DFT results

BeCu2BrCl3 [Cm, #8] was studied in BEEF-vdW, where its E_form equals -0.89 eV atom⁻¹. Within r2SCAN+rVV10, C9H7NO [P21/c, #14] is found to have an E_form of -0.05 eV atom⁻¹. Within r²SCAN, CoRuBe8AlSi [R3m, #160] is found to have an E_form of -0.36 eV atom⁻¹. CaLaNi2Pt6B2 [Cmmm, #65] was studied in r²SCAN, where its E_form equals -0.74 eV atom⁻¹. MgCd2SSe2 [Imm2, #44] was studied in r²SCAN, where its E_form equals -1.03 eV atom⁻¹. δ-YH2 [Fm-3m, #225] was studied in PBEsol, where its E_form equals -0.79 eV atom⁻¹. Experiment gives it a formation enthalpy of -228 kJ/mol. ScHf2Co9 [R-3m, #166] was studied in r²SCAN, where its E_form equals -0.19 eV atom⁻¹. Within r²SCAN, HfTi2Ir3 [P4/mmm] is found to have an E_form of -0.95 eV atom⁻¹. Within r2SCAN+rVV10, Zn3InSb3 [R-3] is found to have an E_form of 0.00 eV atom⁻¹. Na2Cd(SO4)2·2H2O [P21/c] was studied in r2SCAN+rVV10, where its E_form equals -1.59 eV atom⁻¹. YbTiF6 [P-1, #2] was studied in r2SCAN+U, where its E_form equals -3.91 eV atom⁻¹. FeRh4CuGa2 [P4/mmm] was studied in r²SCAN, where its E_form equals -0.51 eV atom⁻¹. YGe [I41/amd, #141] was studied in PBEsol, where its E_form equals -0.95 eV atom⁻¹. NiPd2Bi4 [C2/m, #12] was studied in r²SCAN, where its E_form equals -0.15 eV atom⁻¹. BiAs3S6 [P21/m] was studied in r2SCAN+rVV10, where its E_form equals -0.18 eV atom⁻¹. Mg2Rh [P-3m1] was studied in HSE06 (remark: doubtful: it includes the strain energy of another functional's geometry), where its E_form equals -0.46 eV atom⁻¹. Within PET-OMAD-S (machine-learned potential), Ta3Mo [I4/mmm, #139] is found to have an E_form of -0.07 eV atom⁻¹. Cs3RbRhO4 [Cm, #8] was studied in HSE06, where its E_form equals -1.13 eV atom⁻¹. Within r²SCAN, LiClO4 [Pnma, #62] is found to have an E_form of -0.62 eV atom⁻¹. Measurements on it find a formation enthalpy of -380.3 kJ/mol (powder, 298.15 K, solution calorimetry). Ca4PdN2 [Cmcm, #63] was studied in r²SCAN, where its E_form equals -0.81 eV atom⁻¹. Within r2SCAN+rVV10, Hf2SnC MAX phase is found to have an E_form of -0.87 eV atom⁻¹. C5H6N2S [C2/c, #15] was studied in r2SCAN+rVV10, where its E_form equals -0.07 eV atom⁻¹. Within r²SCAN, Ru2MoGa [P4/mmm] is found to have an E_form of -0.21 eV atom⁻¹. Within r²SCAN, a random alloy of Al0.923B0.077As [F-43m] is found to have an E_form of -0.54 eV atom⁻¹.